Calculated properties

compound  space group  system  functional  remark  result  measured
MgFeF4  Cmmm  -  r2SCAN+U  -  C_V,m at 50 K 17.4 J/(mol K); C_V,m at 100 K 54.6 J/(mol K); C_V,m at 200 K 104.4 J/(mol K); C_V,m at 298 K 125.4 J/(mol K); C_V,m at 600 K 142.8 J/(mol K); C_V,m at 1000 K 147.0 J/(mol K)  -
BaYCu2Ge2  P-3m1  -  r²SCAN  -  energy above the convex hull 15 meV atom⁻¹; cohesive energy (E_coh) 4.22 eV per atom; D(E_F) 0.46 per eV per atom; bare linear specific-heat coefficient γ_b 6.48 mJ/(mol K²); density ρ 6.22 g/cm³  -
Ba6S5  C2/m  -  r2SCAN+rVV10  -  energy above the convex hull 29 meV atom⁻¹; cohesive energy (E_coh) 4.81 eV per atom; D(E_F) 0.37 per eV per atom; bare linear specific-heat coefficient γ_b 9.7 mJ/(mol K²); density ρ 4.21 g/cm³  -
AgNiF6  P21/c  -  r2SCAN+U  -  vibrational entropy S_vib at T = 50 K 12.0 J/(mol K); vibrational entropy S_vib at T = 100 K 47.2 J/(mol K); vibrational entropy S_vib at T = 200 K 124.0 J/(mol K); vibrational entropy S_vib at T = 298 K 185.6 J/(mol K); vibrational entropy S_vib at T = 600 K 312.8 J/(mol K); vibrational entropy S_vib at T = 1000 K 411.2 J/(mol K)  -
CaNiIn2  Cmcm  -  r²SCAN  -  energy above the convex hull 2 meV atom⁻¹; cohesive energy (E_coh) 3.33 eV per atom; D(E_F) 0.46 per eV per atom; bare linear specific-heat coefficient γ_b 4.32 mJ/(mol K²); density ρ 6.40 g/cm³  -
ZrTiGe2O8  Immm  -  PBEsol  -  min. optical phonon freq. at Γ (imag. as negative) 60.82 cm⁻¹; average linear CTE at room temperature 4.966 ppm/°C; average Grüneisen parameter at room temperature 1.107; C_p at room temperature 222.2 J/(mol K); entropy at 298.15 K 196.1 J/(mol K)  -
ScNi3As2  C2/m  -  PET-OMat, by thermodynamic integration  -  uMLIP-predicted melting point 1186 K; heat of fusion by a universal potential 98.4 kJ/mol; volume change on fusion calculated with a universal interatomic potential 4.8 %  -
Ca2YBiO6  R3  -  r²SCAN  -  C_V,m at 50 K 28 J/(mol K); C_V,m at 100 K 86 J/(mol K); C_V,m at 200 K 167 J/(mol K); C_V,m at 298 K 203 J/(mol K); C_V,m at 600 K 236 J/(mol K); C_V,m at 1000 K 244 J/(mol K)  -
CaLaO2  P-3m1  -  PET-MAD, harmonic, at constant volume, on a structure that the potential relaxed and DFT didn't  -  harmonic heat capacity at 298 K by a learned potential 88.0 J/(mol K)  -
Ca2NiFeO6  C2/m  -  r2SCAN+U  -  energy above the convex hull 48 meV atom⁻¹; D(E_F) 0.19 per eV per atom; bare linear specific-heat coefficient γ_b 4.6 mJ/(mol K²); density ρ 4.63 g/cm³  -
TiCo4Ga3  I4/mmm  -  r²SCAN  -  energy above the convex hull 5 meV atom⁻¹; cohesive energy (E_coh) 4.36 eV per atom; D(E_F) 0.28 per eV per atom; bare linear specific-heat coefficient γ_b 5.28 mJ/(mol K²); density ρ 8.53 g/cm³  -
NbZrCN  R3m  cell parameters taken from VZrCN  PBEsol+DMFT  -  Sommerfeld parameter γ 3.060 mJ/(mol K²)  -
W  Im-3m  -  PBEsol with spin–orbit coupling  -  electron-phonon coupling strength 0.24; superconducting critical temperature T_c 0.00 K; anisotropic T_c 0.00 K; renormalized Sommerfeld coefficient γ_0(1 + λ_ep) 1.1 mJ/(K² mol of formula units); DOS at E_F summed over both spin channels 0.38 per eV per atom; plasma frequency 7.0 eV  electron–phonon coupling constant = 0.25 (bcc), superconducting temperature = 0.0154 K (bulk), Sommerfeld coefficient = 0.9 mJ/(mol K²) (bcc), plasma energy = 6.2 eV (295 K, Drude fit)
ZrNi7  P-6m2  cell parameters taken from TaNi7  PBEsol+DMFT  -  Sommerfeld parameter γ 55.264 mJ/(mol K²)  -
Mg14CrCu  P-6m2  -  r²SCAN  -  energy above the convex hull 71 meV atom⁻¹; cohesive energy (E_coh) 1.91 eV per atom; D(E_F) 0.33 per eV per atom; bare linear specific-heat coefficient γ_b 12.3 mJ/(mol K²); density ρ 2.25 g/cm³  -
YHfGe4  Amm2  -  r²SCAN  -  energy above the convex hull 1 meV atom⁻¹; cohesive energy (E_coh) 4.92 eV per atom; D(E_F) 0.25 per eV per atom; bare linear specific-heat coefficient γ_b 3.54 mJ/(mol K²); density ρ 7.91 g/cm³; formation enthalpy with spin-orbit coupling -0.582 eV per atom  -
Ti2W2CN(100) surface  I-4m2  t_film = 4.2 Å  PBEsol+DMFT  -  Sommerfeld parameter γ 11.358 mJ/(mol K²)  -
Mg2ZnGa  P4/mmm  -  r²SCAN  -  energy above the convex hull 73 meV atom⁻¹; cohesive energy (E_coh) 2.02 eV per atom; D(E_F) 0.33 per eV per atom; bare linear specific-heat coefficient γ_b 3.08 mJ/(mol K²); density ρ 4.26 g/cm³  -
NiRhB  C2/m  -  r²SCAN  -  energy above the convex hull 42 meV atom⁻¹; cohesive energy (E_coh) 5.70 eV per atom; D(E_F) 0.58 per eV per atom; bare linear specific-heat coefficient γ_b 4.08 mJ/(mol K²); density ρ 9.59 g/cm³  -
Ti5Mn4Ru  P4/mmm  -  PBEsol+DMFT  -  Sommerfeld parameter γ 39.28 mJ/(mol K²)  -
BaMgInGe2  I-4m2  -  r²SCAN  -  energy above the convex hull 21 meV atom⁻¹; cohesive energy (E_coh) 3.28 eV per atom; D(E_F) 0.34 per eV per atom; bare linear specific-heat coefficient γ_b 4.00 mJ/(mol K²); density ρ 5.47 g/cm³  -
TiBeGe  P63/mmc  -  r2SCAN, harmonic, at constant volume  -  harmonic heat capacity C_V at 298 K (r2SCAN) 60.6 J/(mol K)  -
amorphous Ge24As10Te58Se8  -  -  r2SCAN+rVV10  a learned potential made the glass  S_vib at room temperature 5.56 k_B per atom; energy of zero-point motion 21.5 meV atom⁻¹  -
ordered Ta0.5Nb0.5  Cmmm  -  PBEsol  -  min. optical phonon freq. at Γ (imag. as negative) 116.8 cm⁻¹; average linear CTE at room temperature 6.932 ppm/°C; average Grüneisen parameter at room temperature 1.725; C_p at room temperature 25.23 J/(mol K); entropy at 298.15 K 38.19 J/(mol K)  -